compound; symmetry; system; functional; calculated band gap Eg [eV]; experiment
Zn2CaN2; Ibca; -; HSE; 1.25; Zn2CaN2 (trigonal, isostructural to CaMg2N2, P-3m1): band gap = 1.98 eV (ceramic, 10 K, photoluminescence)
tetragonal lead titanium oxide; -; at 4 GPa; HSE; 2.78; -
Li2RhAl; F-43m; -; SCAN; 0.00; -
Hg3K2Se4; C222; -; HSE; 0.97; -
AlSiO6P; I222; -; DD-r2SCANH; 10.77; -
cesium hexabromobismuthate(III); P21/c; -; HSE; 4.42; -
Ru4YB4; P42/nmc; -; r²SCAN; 0.00; Ru4YB4 (I41/acd): band gap = 0 eV (a metal, no gap)
NaO3Br; R3m; -; LAK; 4.03; NaO3Br (P213): optical gap = 4.85 eV (single crystal, fundamental absorption, indirect transitions, optical absorption)
MnTiI5; P2/c; -; r2SCAN+U+rVV10; 1.25; -
BiBaNa; Pnma; -; HSE; 1.13; -
potassium pentafluorotellurate; I4mm; -; PBE0; 7.75; -
Mn2Cd2AsPI2; P3m1; 1 + 1 superlattice; r2SCAN+rVV10; 0.00; -